- anatase titanium(IV) oxide (TiO2): DFT-PBEsol wavenumber of the lowest-lying optical phonon at the Brillouin zone centre (negative if imaginary) 139.7 cm⁻¹, coefficient of linear expansion at 300 K averaged over the three principal axes 5.078 10⁻⁶/K, Grüneisen γ(300 K) 1.002, constant-pressure heat capacity (Cp) at 300 K 56.22 J/(mol K), entropy (298.15 K) 51.90 J/(mol K) [experimental value: linear thermal expansion coefficient = 10.2 10⁻⁶/K (anatase, polycrystal), heat capacity = 56.7 J/(mol K) (anatase, 298 K), standard entropy = 50 J/(mol K) (anatase, 298.15 K); TiO2 (rutile, P42/mnm): Grüneisen parameter = 1.3 (298 K)]
- hexagonal trilithium antimonide (Li3Sb): DFT-PBEsol wavenumber of the lowest-lying optical phonon at the Brillouin zone centre (negative if imaginary) 54.07 cm⁻¹, coefficient of linear expansion at 300 K averaged over the three principal axes 17.94 10⁻⁶/K, CTE perpendicular to c at 300 K 20.90 10⁻⁶/K, c-axis coefficient of thermal expansion (CTE) at 300 K 12.02 10⁻⁶/K, Grüneisen γ(300 K) 0.846, constant-pressure heat capacity (Cp) at 300 K 89.04 J/(mol K)
- CsCl-type LaMg: PBEsol with the coupling to phonons electronic heat capacity coefficient γ_el 7.80 mJ/(mol K²) [experimental value: Sommerfeld coefficient = 6.8 mJ/(mol K²) (specific heat)]
- perovskite LaNiO₃ (R3̄c, No. 167), j: 0.3, double counting: fixed, kelvin: 600: PBEsol+DMFT at 600 K with J = 0.3 eV and a fixed double counting, paramagnetic E_g (DMFT, paramagnetic) 0.0 eV, m*/m_DFT from DMFT 1.7, Sommerfeld coefficient γ per formula unit from DMFT 6.7 mJ/(mol K²), maximum persistent local moment μ_loc (one Cartesian component, paramagnetic DMFT) 0.3 μB, max. local √⟨m_z²⟩ (DMFT) 1.19 μB [experimental value: LaNiO3 (R-3c): band gap = 0 eV (a metal, no gap), Sommerfeld coefficient = 11.7 mJ/(mol K²) (on a single crystal)]
- half-Heusler MgPdSb: PET-OMAD-S (machine-learned potential) coefficient of linear expansion at 300 K averaged over the three principal axes 13.72 10⁻⁶/K, Grüneisen γ(300 K) 1.800, constant-pressure heat capacity (Cp) at 300 K 72.78 J/(mol K), entropy (298.15 K) 107.88 J/(mol K)
- rosiaite-type strontium metaantimonate (SrSb2O6): DFT-PBEsol wavenumber of the lowest-lying optical phonon at the Brillouin zone centre (negative if imaginary) 125.1 cm⁻¹, coefficient of linear expansion at 300 K averaged over the three principal axes 6.065 10⁻⁶/K, Grüneisen γ(300 K) 0.746, constant-pressure heat capacity (Cp) at 300 K 169.29 J/(mol K), entropy (298.15 K) 179.46 J/(mol K)
- zircon-type LuPO4 (I41/amd): PET-OMAD-S (machine-learned potential) entropy (298.15 K) 110.82 J/(mol K) [experimental value: standard entropy = 99.72 J/(mol K) (298.15 K, adiabatic calorimetry)]
- Pb2SnSSe2 (I4mm): DFT-PBEsol entropy (298.15 K) 283.98 J/(mol K)
- 2H-aluminium nitride (AlN), external pressure of 5 GPa: PET-OMAD-S (machine-learned potential) entropy (298.15 K) 20.64 J/(mol K) [experimental value: AlN (P63mc) at ambient pressure: standard entropy = 20.2 J/(mol K) (single crystal, 298 K)]
- LaNi2P2 (I4/mmm): PET-OMAD-S (machine-learned potential) wavenumber of the lowest-lying optical phonon at the Brillouin zone centre (negative if imaginary) 78.23 cm⁻¹, coefficient of linear expansion at 300 K averaged over the three principal axes 17.78 10⁻⁶/K, Grüneisen γ(300 K) 2.356, constant-pressure heat capacity (Cp) at 300 K 119.35 J/(mol K), entropy (298.15 K) 155.80 J/(mol K)
- CaCo₂Si₂ (I4/mmm, No. 139): PBEsol, harmonic ratio of upper to lower edge frequency of the lowest phonon band gap (PBEsol, 1 if no gap) 1.37, phonon zero-point energy (ZPE) with the PBEsol functional 49.5 meV per atom, vibrational entropy at 298 K (PBEsol) 112.5 J/(mol K)
- Sc2Ni4PbSn (P4/mmm): PBEsol, quasi-harmonic to first order, at constant pressure C_p at 300 K (PBEsol) 200.0 J/(mol K)
- ZnTe (zinc telluride) (F4̄3m, No. 216): DFT (LDA) coefficient of linear expansion at 300 K averaged over the three principal axes 7.073 10⁻⁶/K, Grüneisen γ(300 K) 0.826, constant-pressure heat capacity (Cp) at 300 K 48.12 J/(mol K), entropy (298.15 K) 79.82 J/(mol K) [experimental value: linear thermal expansion coefficient = 8.36 10⁻⁶/K (zinc blende), Grüneisen parameter = 0.07 (zincblende, low-temperature limit, from thermal expansion), heat capacity = 11.9 cal/(mol K), standard entropy = 78.2 J/(mol K) (298 K)]
- germanium disulphide-II (GeS2): DFT-PBEsol wavenumber of the lowest-lying optical phonon at the Brillouin zone centre (negative if imaginary) 90.63 cm⁻¹, coefficient of linear expansion at 300 K averaged over the three principal axes 13.24 10⁻⁶/K, Grüneisen γ(300 K) 0.484, constant-pressure heat capacity (Cp) at 300 K 66.54 J/(mol K), entropy (298.15 K) 89.04 J/(mol K) [experimental value: GeS2 (amorphous): linear thermal expansion coefficient = 7 10⁻⁶/K; GeS2 (phase not stated): heat capacity = 15.702 cal/(mol K) (298 K), standard entropy = 87.446 J/(mol K) (298.15 K)]
- La₅Sb₃As (P6₃/mcm, No. 193): PET-OMat, quasi-harmonic to first order, at constant pressure (on a structure that the potential relaxed and DFT didn't) MLIP-predicted specific heat at constant pressure at 300 K 222.3 J/(mol K)
- HP1-silicon(IV) sulfide (SiS2): PBEsol, harmonic, at constant volume isochoric heat capacity at T = 298 K from harmonic lattice dynamics (DFT-PBEsol) 61.2 J/(mol K) [experimental value: SiS2 (Ibam): heat capacity = 77.5 J/(mol K) (298 K)]